Simulation summary

Crystal; Symmetry; System; Functional; Remark; Result; measured
amorphous Ta2O5; -; Re on Ta's site, mean over sites; HSE06 hybrid DFT; "this method failed its lab check; a learned potential made the glass"; "U_eff (q = +1) 0.48 eV; U_eff (q = 0) 0.68 eV; U_eff (q = -1) 0.75 eV"; -
indium phosphate; I4_1/amd, No. 141; -; DFT (PBEsol); -; atomic volume 11 Å³ per atom; InPO4 (Cmcm): volume = 11.75 Å³/atom (diffraction)
YSc2S2; R-3m; -; r2SCAN meta-GGA; -; "CIELAB lightness L* 76; color coordinate a* 1; CIELAB b* 17; CIELAB chroma C* 17"; -
TaV3W4; Pmmm, No. 47; -; r2SCAN meta-GGA; -; "shear modulus μ 71.6 GPa; Young's modulus 197 GPa; negative ratio of transverse to axial strain 0.37; mass per unit volume 14.7 g/cc; hydrostatic bulk modulus 256 GPa; universal anisotropy index A^U 0.40"; -
Mg8In2Bi; C2/m, No. 12; -; r2SCAN meta-GGA; -; "orbital-resolved DOS at EF for In 5s (eV⁻¹ per In atom) 0.11; orbital-resolved DOS at EF for In 5p (eV⁻¹ per In atom) 0.50; orbital-resolved DOS at EF for Bi 6s (eV⁻¹ per Bi atom) 0.028; orbital-resolved DOS at EF for Bi 6p (eV⁻¹ per Bi atom) 0.38"; -
Ni3Pt; C2/m; -; r2SCAN meta-GGA; -; "elastic stiffness constant C11 358 GPa; elastic stiffness constant C12 115 GPa; elastic stiffness constant C13 137 GPa; elastic stiffness constant C22 371 GPa; elastic stiffness constant C23 165 GPa; elastic stiffness constant C33 333 GPa"; -
AcMnTeO6; Cc, No. 9; -; r2SCAN+U; -; "average Bader charge of Mn 1.85 e; average Bader charge of Ac 2.44 e; average Bader charge of Te 3.42 e; average Bader charge of O -1.28 e"; -
C8H16N2O6S; C2/c, No. 15; -; r2SCAN+rVV10; -; "mean Bader basin volume V_Bader of C 8.6 Å^3; mean Bader basin volume V_Bader of H 3.5 Å^3; mean Bader basin volume V_Bader of O 17.0 Å^3; mean Bader basin volume V_Bader of N 12.8 Å^3; mean Bader basin volume V_Bader of S 23.2 Å^3"; -
Zr4MoZn3; Im-3m, No. 229; -; r2SCAN meta-GGA; -; B0 124 GPa; -
PbNi(SeO3)2; Cmc2_1, No. 36; -; r2SCAN+U; -; average spin moment ms per Ni site including the moments it induces 2 μ_B; -
Y3Si2; P4/mbm; Gd substituting for Y (4-fold site), 1 in 18; DFT (PBEsol); -; "unit cell dimension a 7.436 Å; length of lattice vector c 4.157 Å; average distance from the dopant site to its 4 nearest neighbors 2.994 Å; ΔV/V (per-atom volumes) 0.089 %"; -
BaCr2Nb2O11; C2, No. 5; -; r2SCAN+U; -; "Cr NQCC (absolute value) 27.7 MHz; Cr NQR frequency ν_NQR (highest line) 15.2 MHz; principal component of the electric field gradient at the niobium site 2.78 ×10²¹ V/m²; Nb quadrupolar asymmetry parameter ηQ 0.87; Nb NQCC (absolute value) 21.5 MHz; Nb NQR frequency ν_NQR (highest line) 3.35 MHz"; -
NiGaSb; R-3m, No. 166; -; HSE06 hybrid DFT; -; DOS near EF (about ±0.2 eV) 0.325 states/eV per atom; -
C16H12O5; P-1; -; r2SCAN+rVV10; -; "mean Bader basin volume V_Bader of C 8.9 Å^3; mean Bader basin volume V_Bader of H 5.8 Å^3; mean Bader basin volume V_Bader of O 15.2 Å^3"; -
MgF2(100) (P4_2/mnm)/GaAs(100) (F-43m) interface; -; -; r2SCAN+rVV10; -; "separation work 0.21 J/m²; d_min (film–substrate) 2.33 Å; interfacial dipole shift -0.01 eV"; -
SrRu2AsP; I4mm, No. 107; 99Ru Mössbauer spectrum; r2SCAN meta-GGA; -; "Ru isomer shift relative to Ru metal -0.49 mm/s; e²qQ for Ru 0.38 mm/s; principal component of the electric field gradient at the ruthenium site 4.95 ×10²¹ V/m²; Ru quadrupolar asymmetry parameter ηQ 0.38"; -